Simulation summary

## Ba2GeAs2 (space group P21/c)
DFT-HSE06 results
calculated band gap: 0.92 eV

## zircon-type VDyO₄
GW (G₀W₀@r2SCAN) results
remark: 4f levels left out
calculated band gap: 5.21 eV
experiment: optical gap 3.72 eV (roughly, at an unstated temperature, by diffuse reflectance, on a polycrystal)

## hexagonal MoNS (space group P6₃/mmc)
DD-r2SCANH with spin-orbit coupling results
calculated band gap: 1.84 eV

## AlB2-type CrB₂ (space group P6/mmm)
DFT-HSE06 results
calculated band gap: 0.00 eV
experiment: band gap 0 eV (a metal, no gap)

## orthorhombic ZnLiNa₂Cl₅ (space group Cmc2₁)
DFT-HSE06 results
calculated band gap: 5.64 eV

## tetragonal NaK₂SbSe₄ (space group I4̄2m)
DFT-HSE06 results
calculated band gap: 2.28 eV

## orthorhombic Rh₅Ir₅Mn₂ (space group Pmmm), [010]–[100] shear strain: +4.5%
DFT (LDA) results
calculated band gap: 0.00 eV

## 2H-WS₂, -4.5% strain along the [11̄00] axis, no transverse cell relaxation
B3LYP results
calculated band gap: 2.09 eV
experiment: unstrained WS2 (2H, P63/mmc): band gap 1.35 eV (bulk)

## monoclinic SnLuF₇ (space group P2₁/c)
DFT-HSE06 results
calculated band gap: 7.46 eV

## orthorhombic AuAsS (space group Pnma)
DFT-HSE06 results
calculated band gap: 0.00 eV

## rhombohedral Pb₃I₄Br₂ (space group R3̄m)
r2SCAN+rVV10 results
calculated band gap: 2.50 eV

## monoclinic Cr₂NiCuO₈ (space group C2/m)
DFT-HSE06 results
calculated band gap: 2.52 eV

## Pb3In4O12 (space group P-1)
r2SCAN+rVV10 results
calculated band gap: 0.51 eV

## In2W3O12 (space group Pbcn)
DFT-r2SCAN results
calculated band gap: 5.07 eV

## trigonal Pu₂AsI₂ (space group P3̄m1)
DFT-HSE06 results
calculated band gap: 0.00 eV

## CdI2-type MgI₂
HSE06+D3 results
calculated band gap: 4.40 eV